Q: What does r2SCAN with HSE06 band edges give for the point defect V_Cl in Sm(SeO3)Cl in Pnma (in equilibrium with the phases into which the crystal would decompose) (remark: further charges may be stable)?
A: The formation energy at the VBM for charge state +1 is -1.14 eV.

Q: What does r2SCAN+rVV10 give for C13H12ClN3O3S in P-1?
A: The 2p orbital population per N atom (occupied states) is 3.7, the N 2p-band center vs. VBM (occupied states) is -4.98 eV, the 3p orbital population per S atom (occupied states) is 1.5, the S 3p-band center vs. VBM (occupied states) is -7.58 eV, the 3p orbital population per Cl atom (occupied states) is 5.1 and the Cl 3p-band center vs. VBM (occupied states) is -3.28 eV.

In the lab, Ba2FeSbS5 (Pnma) shows a band gap of 0.95 eV (orthorhombic Pnma, powder, UV-vis-NIR absorption).
Q: What does r2SCAN+rVV10 give for Ba2FeSbS5 in Pnma?
A: The calculated Eg^dir is 1.33 eV and the calculated band gap including spin-orbit coupling is 1.33 eV.

Task: estimate the r²SCAN result for CsGdF4 in Cmcm.
Answer: V/N 23 Å^3/atom

Task: estimate the r²SCAN result for BaPaTaO6 in P-31c.
Answer: 5p orbital population per Ba atom (occupied states) 5.9, Ba 5p-band center vs. VBM (occupied states) -10.22 eV, 6d orbital population per Pa atom (occupied states) 1.6, Pa 6d-band center vs. VBM (occupied states) -2.98 eV, 5f orbital population per Pa atom (occupied states) 1.5 and Pa 5f-band center vs. VBM (occupied states) -1.46 eV

Task: estimate the HSE result for CsFeP2O7 (cesium iron pyrophosphate) in P21/c.
Answer: highest Fe on-site moment magnitude within atom-centered spheres 4.12 Bohr magnetons

Task: estimate the r2SCAN+rVV10 with HSE06 band edges result for Pm-3m SrTiO3(100) on P21/c ZnAs2(100).
Answer: valence band offset (SrTiO3 relative to ZnAs2) -2.98 eV and conduction band offset (SrTiO3 relative to ZnAs2) -0.520 eV

Task: estimate the r2SCAN+rVV10 result for AlSiAsS in P3m1 (at 600 K).
Answer: median speed of heat-carrying phonons along the highest-κ direction 2.8 km/s and median τ of heat-carrying phonons along the κ_max direction 20 ps

Task: estimate the r²SCAN result for Cu2Ag3In4 in C2/m.
Answer: imaginary dielectric function ε2 (interband only) at 0.5 eV 80, imaginary dielectric function ε2 (interband only) at 0.75 eV 59, imaginary dielectric function ε2 (interband only) at 1 eV 50, imaginary dielectric function ε2 (interband only) at 1.25 eV 39, imaginary dielectric function ε2 (interband only) at 1.5 eV 29 and imaginary dielectric function ε2 (interband only) at 2 eV 17

Task: estimate the r2SCAN with HSE06 band edges result for the point defect V_O in SrTeO4 (strontium tellurate) in Pbcn (site 8d at 0.21 0.33 0.13, in the growth that favours it most) (remark: further charges may be stable).
Answer: formation energy at the VBM for charge state +2 -2.20 eV, formation energy at the VBM for charge state +1 -0.72 eV and formation energy at the VBM for charge state 0 0.98 eV

Q: What does r²SCAN give for Ir-193 Mossbauer data on LiSr3IrO6 in C2/c?
A: The isomer shift (IS) at the Ir site relative to Ir metal is 0.14 mm/s.

Task: estimate the r²SCAN result for Pd5Zn in R32.
Answer: heat of formation -0.2 eV/atom

Task: estimate the r2SCAN+U result for ordered W0.5Mo0.5O2 in Cmmm.
Answer: mass per unit volume 8.08 g/cm^3 and energy relative to the most stable decomposition products -52 meV atom⁻¹

Q: What does MS-B86bl give for CaMgPt2Al2 in P-3m1 (remark: doubtful: it includes the strain energy of another functional's geometry)?
A: The heat of formation is -0.9 eV/atom.

Q: What does GGA-PBEsol give for Ba3SiI2 in Fddd?
A: The calculated HOMO-LUMO gap is 0.054 eV.

Task: estimate the r²SCAN result for Ir3In2Al in P4/mmm (+3.6% biaxial strain in the (001) plane, other dimensions held).
Answer: lowest ω_opt(Γ) (< 0 if imaginary) 47.56 cm-1